r²SCAN+U gives barium dysprosium iron oxide (BaDyFe₄O₇) (P1) (at 300 K) a cubic forces at classical thermal displacements percent of harmonic of 22, a four phonon percent of heat carrying phonons scattering of 18 and a tunnelling percent of conductivity of 35.
r²SCAN predicts that scheelite strontium tungstate (I4₁/a) (-1.6% uniaxial strain along [110]) has a static dielectric constant of 8.7. As measured, unstrained SrWO4 (I41/a) has a static permittivity of 8.6 (powder, microwave permittivity measurement).